compound, source, unit cell volume [Å³]
"HfPt3 (P63/mmc, 16 atoms per cell, diffraction)", measured, 253.3
"Sc2Co (I4/mcm, 12 atoms per cell, X-ray diffraction)", measured, 228.5
"FeCr2O4 (spinel, Fd-3m, 56 atoms per cell, polycrystal, 298 K, nominal composition, possibly slightly Fe-rich, brown part of inhomogeneous sample, XRD Rietveld refinement)", measured, 587.7
"Rb (bcc, Im-3m, 2 atoms per cell)", measured, 176.1